DFT results

- PtAu2Br6 [P-31m]: rev-vdW-DF2 volume per atom 26 Å3/atom
- rock-salt tantalum monocarbide [Fm-3m], at 6 GPa: PBEsol (remark: without LO-TO splitting) highest phonon wavenumber at q = 0 (without LO–TO splitting) 584 1/cm
- strontium molybdenum oxide SrMo<sub>2</sub>O<sub>7</sub> [Pccm]: r2SCAN volume per atom 19 Å3/atom
- LaAcS3 [Pnma]: r2SCAN+rVV10 magnetic moment per atom 0.0 μB/atom
- HfSTe, sheet, two layers, turned 180°, Te over S: LDA calculated energy band gap 0.0 eV
- cesium thallium tin selenide CsTlSnSe<sub>3</sub> [Cmc2<sub>1</sub>]: r2SCAN+rVV10 density 5.67 g/cm3, formation energy with respect to competing phases 53 meV per atom, crystal binding energy relative to isolated atoms 3.19 eV/atom
- manganese iron chloride Mn<sub>2</sub>FeCl<sub>6</sub> [Pnnm]: r2SCAN+U maximum local magnetic moment 4.49 Bohr magnetons, saturation magnetization 0.00 T, energy by which FM order is favored over the best competing order -31 meV per magnetic atom
- PtTmOS<sub>2</sub>Cl [P-3m1], temperature: 300: r2SCAN+rVV10 lattice thermal conductivity along the most conductive direction at 300 K (dispersion-corrected r2SCAN) 62.9 W m-1 K-1, average lattice thermal conductivity κ<sub>L</sub> at 300 K without isotope scattering (Boltzmann transport equation, r2SCAN) 43.07 W m-1 K-1, 4-phonon to total scattering rate ratio for heat-carrying modes (phonon BTE, r2SCAN, 300 K) 5 %, mean free path above which phonons carry half of the heat at 300 K (Boltzmann transport, r²SCAN) 149.5 nm, a-axis lattice thermal conductivity at 300 K (r2SCAN, phonon BTE) 62.86 W m-1 K-1, lattice contribution to the thermal conductivity along b at 300 K (Boltzmann transport, r2SCAN meta-GGA) 62.86 W m-1 K-1
- titanium hafnium carbide TiHfC<sub>2</sub> [P4/mmm]: PBEsol (remark: without LO-TO splitting) highest phonon wavenumber at q = 0 (without LO–TO splitting) 653 1/cm
- Gd2ZnTiO6 [P21/c]: r2SCAN density 7.47 g/cm3, formation energy with respect to competing phases 18 meV per atom, crystal binding energy relative to isolated atoms 6.37 eV/atom
- Ga<sub>2</sub>NAs [P3m1]: r2SCAN volume per atom 17 Å3/atom
- AlB3N4 [P-43m], +1.12% shear strain between [110] and [001]: PBEsol calculated direct band gap 3.412 eV
- zirconium tungsten nitride ZrWN [P4/nmm]: PBEsol (remark: without LO-TO splitting) highest phonon wavenumber at q = 0 (without LO–TO splitting) 451 1/cm
- Li4(BH4)Cl3 [Cmc21]: r2SCAN (remark: without LO-TO splitting) highest phonon wavenumber at q = 0 (without LO–TO splitting) 2478 1/cm
- scandium vanadium boride ScV<sub>2</sub>B<sub>6</sub> [P6/mmm]: PBE density 4.61 g/cm3, crystal binding energy relative to isolated atoms 6.63 eV/atom, total density of states (TDOS) at E<sub>F</sub> 0.27 per eV per atom
- aluminum osmium oxide AlOs<sub>2</sub>O<sub>6</sub> [P2<sub>1</sub>/m]: r2SCAN density 9.41 g/cm3, formation energy with respect to competing phases 238 meV per atom, crystal binding energy relative to isolated atoms 5.55 eV/atom, total density of states (TDOS) at E<sub>F</sub> 0.28 per eV per atom
- zinc phosphorus triselenide [P-31m]: r2SCAN largest principal effective mass of holes 1.64 m₀, vertical energy spacing from the valence band edge to the next band below 0.77 eV, smallest splitting between the lowest and next conduction bands near the conduction band minimum 0.92 eV, minimum splitting between the top two valence bands near the VBM 0.49 eV, r2SCAN hole effective mass averaged in the layer plane 0.42 m₀
- LiBH4 [F-43m]: PBE calculated energy band gap 6.2 eV
- melilite-type ZnCa<sub>2</sub>Ge<sub>2</sub>O<sub>7</sub>: r2SCAN+U, scaled to measurement Mn²⁺ emission energy (r2SCAN+U) 2.43 eV
- CrB-type calcium monosilicide [Cmcm], +0.8% biaxial strain in the (001) plane: PBEsol room-temperature resistivity 33 μΩ·cm [observed: unstrained CaSi (Cmcm): resistivity = 282 μΩ cm (polycrystal, 273 K)]
- rubidium cadmium vanadium oxide RbCd<sub>3</sub>V<sub>3</sub>O<sub>11</sub> [P2<sub>1</sub>/c]: r2SCAN density 4.87 g/cm3, formation energy with respect to competing phases -6 meV per atom, crystal binding energy relative to isolated atoms 4.93 eV/atom
- gadolinium cobalt zinc silicide GdCo<sub>4</sub>ZnSi<sub>3</sub> [I4mm]: r2SCAN magnetic moment per atom 0.0 μB/atom
- intermetallic BaAl<sub>2</sub> [Fd-3m]: PBE ΔE<sub>f</sub> -0.2 eV/atom
- Ca6Ti5GeO18 [P21/c]: r2SCAN, of the electrons alone, at long wavelengths index of refraction (n) 2.309, birefringence 0.017